According to r²SCAN, LaPtZn in No. 189 has a resistivity times mean free path along worst axis of 19.7 ×10⁻¹⁶ Ω m². According to r2SCAN+rVV10, Pb(111) deposited on rock salt-type TaN(001) has a contact angle of 0 degrees and a spacing of 2.75 Å. According to DD-PBE0, BiTeF in No. 186 has a calculated smallest direct gap of 1.996 eV. According to r²SCAN, Sr4CaSi3 in I4/mcm has a sunlight absorbed by an opaque piece of 58 %, a daylight through a 10 nm film of 24 %, a width of hyperbolic range of 0.00 eV and a mean interband ε2 from 800 to 2500 nm of 7.3. According to vdW-DF3-opt2, tetradymite-type Sb2Te2Se in No. 166 has a volume of 30.7 Å³ per atom. As measured, Sb2Te2Se (R-3m) has a volume of 30.32 Å³/atom (302 K, diffraction). According to r2SCAN shifted to the HSE06 gap, Li3Cu2F7 in No. 36 has a refractive index at 589 nm (along a) of 1.49, a refractive index at 589 nm (along b) of 1.51 and a refractive index at 589 nm (along c) of 1.55. According to HSE06, a Ca3CoIrO6(01-12) slab in No. 167 (terminated by O over Ca, from the bulk band edges) has a surface electron affinity of 4.02 eV. At the r²SCAN level, TiO2-B shows an electron density of states mass of 3.0 m_e, an effective density of conduction states at 300 K of 1.3e+20 per cm³, a distance to the next conduction band of 0.16 eV, a hole mass of 5.7 m_e, a hole density of states mass of 9.0 m_e and an effective density of valence states at 300 K of 6.8e+20 per cm³. In the lab, TiO2 (anatase, I41/amd) shows a hole mass of 0.8 m_e. According to r²SCAN, ordered In0.4Ga0.6As0.8Sb0.2 in No. 160 has a volume of 26.3 Å³ per atom. According to r2SCAN+U, PbCd2NpO6 in R3 has a field gradient Vzz (Pb) of 7.12 ×10²¹ V/m² and a field gradient's asymmetry (Pb) of 0.01. According to PBEsol, Ca3Ga2O6 in No. 167 has a volume of 13.5 Å³ per atom. According to r2SCAN+rVV10, single-layer GaS in contact with Cu3Au(111) has a unrelaxed work of separation of 0.513 J/m², a spacing of 2.60 Å, a work function of the contact of 4.89 eV and a change of vacuum level on adding the sheet of -0.775 eV.